Simulation summary

* TiIn2 (space group Cmmm): r2SCAN+SOC electronic DOS in a window of about ±0.2 eV centered on the Fermi energy 0.467 states/eV per atom
* Sc(H2PO4)3 (space group R3c), conduction electrons: r2SCAN + SOC (remark: The electrons are so heavy that they may hop rather than move in bands, which the calculation assumes) S (600 K, doping 1e+18 cm⁻³) -814 uV/K, S (600 K, doping 1e+19 cm⁻³) -616 uV/K, S (600 K, doping 1e+20 cm⁻³) -418 uV/K, S (600 K, doping 1e+21 cm⁻³) -218 uV/K
* La2Rh4SnAs3 (space group P-4m2): DFT-r2SCAN formation energy -1.0 eV per atom
* RbK2BAs2 (space group C2/c): r2SCAN+rVV10 formation energy -0.5 eV per atom
* chalcopyrite MgSiN2 (space group I-42d): PBEsol0 theoretical electronic band gap 5.4 eV; vs experiment: MgSiN2 (wurtzite-type superstructure, orthorhombic, Pna21): band gap = 5.6 eV (powder, X-ray absorption and emission spectroscopy)
* Pt3NiO8, neutral nickel-on-platinum antisite defect in a sheet, 36-atom host supercell: DFT-r2SCAN VBM depth below vacuum 7.6 eV
* ScIrCl6 (space group C2): r2SCAN+rVV10 atomic volume 23 Å^3/atom
* RhNi3Al4 (space group P4/mmm): HSEsol electronic DOS in a window of about ±0.2 eV centered on the Fermi energy 0.231 states/eV per atom
* Ho6MnTe2 (space group P-62m): r2SCAN+rVV10 total mag. moment w/o 4f contribution 0.78 μB per formula unit, magnetisation excluding the 4f contribution 0.038 T, percent spin polarization at the Fermi level excluding 4f moments 9
* SrTiO3 (space group Imma), strontium self-interstitial: DFT-HSE06 (remark: By its imaginary polar vibration the perfect crystal would distort at 0 K, and these numbers are for the undistorted form) ε(+2/+1) − E_v 3.38 eV, E_c − ε(+2/+1) 0.00 eV, ε(+1/0) − E_v 3.38 eV, E_c − ε(+1/0) 0.00 eV
* KSr2Ta3O10 (space group P4/mmm): DFT-r2SCAN energy spacing of the two uppermost valence bands 0.00 eV
* Lu2Ge2O7 (space group C2/m), (110) surface, 10.7 Å film: vdW-DF2 VBM depth below vacuum 7.0 eV
* a-Hf0.89Al0.11OxNy (N/(N+O) = 0.43): r2SCAN+rVV10 (remark: a learned potential made the glass) electronic dielectric constant 5.54, static relative permittivity 24.2
* SrLuCuS3 (space group Cmcm), manganese atom occupying a copper lattice site: r2SCAN with HSE06 band edges (remark: further charges may be stable) ε(+1/0) − E_v 2.15 eV, E_c − ε(+1/0) 0.12 eV
* CaGe3S4 (space group Pm): r2SCAN+rVV10 energy spacing of the two uppermost valence bands 0.12 eV
* Na3La2NpS6 (space group C2/m): DFT-HSE06 theoretical min. direct gap 2.17 eV